When TiCrSi₄ (space group P2) is calculated with r²SCAN, the volume is 12.8 Å³/atom.
We ran r²SCAN+rVV10 on Ag₂AuSbTe₄ (space group P2/m) and found that its volume is 26.3 Å³/atom.
We ran r²SCAN+U+rVV10 on CsW₃Br₃Cl₄ (space group P-31c) and found that its volume is 29.2 Å³/atom. Measurements on CsW3Br3Cl4 (P31c) find a volume of 29.44 Å³/atom (diffraction).
When Lu₂HfZrN₂O₄ (space group C2) is calculated with MACE-MPA-0+D3(BJ) (machine-learned potential), the volume is 12.9 Å³/atom.
When CaDy₃Ni₆P₆O₂ (space group Pmma) is calculated with r²SCAN, the volume is 14.6 Å³/atom.
We ran r²SCAN on Ba₂Ta₅Nb₁₀O₃₂ (space group R3) and found that its volume is 12.8 Å³/atom.
We ran SevenNet-0 (machine-learned potential) on Mo₂WCo₃AlGe₂ (space group Pm) (remark: doubtful: it relaxed to a cell whose proportions differ from the given one's by over 8%) and found that its volume is 13.5 Å³/atom.
When CaGe₂S₅ (space group Cmce) is calculated with r²SCAN, the volume is 25.9 Å³/atom.
When anti-Ruddlesden–Popper Ca₄As₂O (space group I4/mmm) (non-spin-polarized) is calculated with r²SCAN, the volume is 22.6 Å³/atom.
When a random mixed crystal of WₓCr₁₋ₓB (x = 0.75) (space group I4₁/amd) is calculated with r²SCAN, the volume is 9.9 Å³/atom.
When CsLaTh₂O₆ (space group P-3m1) is calculated with HSE06, the volume is 17.5 Å³/atom.
We ran r²SCAN on Cs₂ZnRu(CN)₆ (space group Fm-3m) and found that its volume is 18.6 Å³/atom.
We ran PET-OMat-S (machine-learned potential) on NiAg₈ (space group I4/mmm) and found that its volume is 17.0 Å³/atom.
When ordered Zr₀.₇₅Ti₀.₂₅O₂ (space group Ia-3) is calculated with HSE06, the volume is 10.8 Å³/atom.
When NbW₂CrN₂ (space group P4mm) is calculated with r²SCAN, the volume is 11.5 Å³/atom.
We ran r²SCAN on silver antimony sulfide (space group Pnma) (+1% (010) biaxial strain) and found that its volume is 24.1 Å³/atom. When unstrained AgSbS2 (C2/c) is measured, the volume is 23.17 Å³/atom (diffraction).